Calculated properties

## O4 Ti1 V1 in Pmc2_1, +0.75% equibiaxial strain in (001)
SevenNet-0 (machine-learned potential) results
volume per atom: 17.0 Å3/atom

## Pb3 Si2 Sn3 in P3m1, +0.5% equibiaxial strain in (0001)
hybrid DFT (HSE06) results
volume per atom: 33.3 Å3/atom

## Fe1 Nb8 in Fmmm
MACE-MPA-0 (machine-learned potential) results
volume per atom: 17.5 Å3/atom

## CoAuP in P4/nmm
DFT-PBEsol results
volume per atom: 13.5 Å3/atom

## SnPtS2TeSe in C2/m, -2.4% uniaxial strain along [010]
rVV10 results
volume per atom: 24.6 Å3/atom

## CsRb3Pb4Br12 in Pm
DFT (r2SCAN) results
volume per atom: 36.7 Å3/atom

## Al1 Ca1 Ir1 in Pbcm
DFT (r2SCAN) results
volume per atom: 20.2 Å3/atom

## rock-salt NaCl in Fm-3m, +2.4% equibiaxial strain in (110)
WC results
volume per atom: 22.8 Å3/atom
expt.: unstrained NaCl (Fm-3m): volume 22.42 Å³/atom (295 K, diffraction)